Computed values

Nb2Cs3AsSe11 (Cc) was studied in DFT (r2SCAN), where its volume equals 33 Å³/atom. Experimentally, it has a volume of 31.08 Å³/atom (diffraction). Zn2La3Ca (P4/mmm) was studied in DFT (r2SCAN), where its nearest neighbours (La–Zn) equals 3.19 Å and its nearest neighbours (Ca–Ca) equals 3.83 Å. LaNbP2O12S (Cc) was studied in DFT (r2SCAN), where its electrons per atom (filled shells, La 5d) equals 1.1, its band centre from the valence band top (filled shells, La 5d) equals -3.74 eV, its electrons per atom (filled shells, La 4f) equals 0.2, its band centre from the valence band top (filled shells, La 4f) equals -2.38 eV, its electrons per atom (filled shells, Nb 4d) equals 2.5 and its band centre from the valence band top (filled shells, Nb 4d) equals -4.91 eV. Within DFT (PBEsol), Zn3MgS2Te2 (R3m) is found to have an elastic constant C13 of 33.31 GPa, an elastic constant C33 of 109.6 GPa, an elastic constant C44 of 13.38 GPa, a Poisson's ratio (Hill average) of 0.333, a longitudinal speed of sound in a polycrystal of 4.205 km/s and a transverse speed of sound in a polycrystal of 2.104 km/s. Within DFT (r2SCAN), GaAlO3 (Pna21) (at 600 K) is found to have a lattice thermal conductivity (a) of 3.0 W/(m K), a lattice thermal conductivity (b) of 2.5 W/(m K) and a lattice thermal conductivity (c) of 2.6 W/(m K). Al2AuZr (P4/mmm) was studied in DFT (PBEsol), where its formation energy equals -0.6 eV/atom. Within DFT (r2SCAN), Co6Nb5Ti (Immm) is found to have a mean Bader basin volume (Ti) of 10.0 Å³, a mean Bader basin volume (Nb) of 14.7 Å³ and a mean Bader basin volume (Co) of 14.9 Å³. The (111) surface plane of CuY4Te2Se (P2/m) (outermost layer Y, subsurface Y and CuTe2Se) was studied in r2SCAN+rVV10, where its tensile surface stress averaged over directions equals 1.2 N/m. Within r2SCAN+rVV10, YGeCl5 (C2/c) is found to have an energy above hull of 101 meV/atom, a cohesive energy of 4.00 eV/atom and a density of 2.86 g/cm³. Within r2SCAN+rVV10, LaSe2S (Cmcm) is found to have a mean Bader basin volume (La) of 19.7 Å³, a mean Bader basin volume (Se) of 25.6 Å³ and a mean Bader basin volume (S) of 25.7 Å³. Within DFT (r2SCAN), the (100) surface of Sn2Si5 (C2/m) (16.4 Å film, hydrogen-capped) is found to have a surface ionization energy of 4.5 eV. Within LMBJ, TlI-type SnS (-2% biaxial strain in the (010) plane) is found to have a hole mass (harmonic mean over directions) of 0.150 m_e. Experiment gives unstrained SnS (orthorhombic, Pnma) a hole mass of 0.95 m_e (density-of-states). Within DFT (r2SCAN), (212)-oriented NiSi contact on (001)-oriented silicon, with bismuth substituted for silicon at the interface (0.56×10¹⁴ per cm²) (remark: an idealized interface; this method failed its lab check) is found to have a shift of the electron barrier (doped less clean) of -0.06 eV. The (111) surface plane of Y2C3O9 (I2_13) (outermost layer 3 O, subsurface 3 O and YC3O3, from the bulk band edges) was studied in hybrid DFT (HSE06), where its surface electron affinity equals 1.6 eV. Within PET-MAD-S 1.6 (machine-learned potential), V8Ta3Hf (P3m1) is found to have an elastic constant C44 of 62.72 GPa and a Poisson's ratio (Hill average) of 0.330. Within r2SCAN+rVV10, I41/a CaWO4(001) on R-3m Bi2Te2Se(0001) is found to have a work of separation of 0.27 J/m², a shortest distance across of 3.20 Å and an interface dipole of 0.21 eV.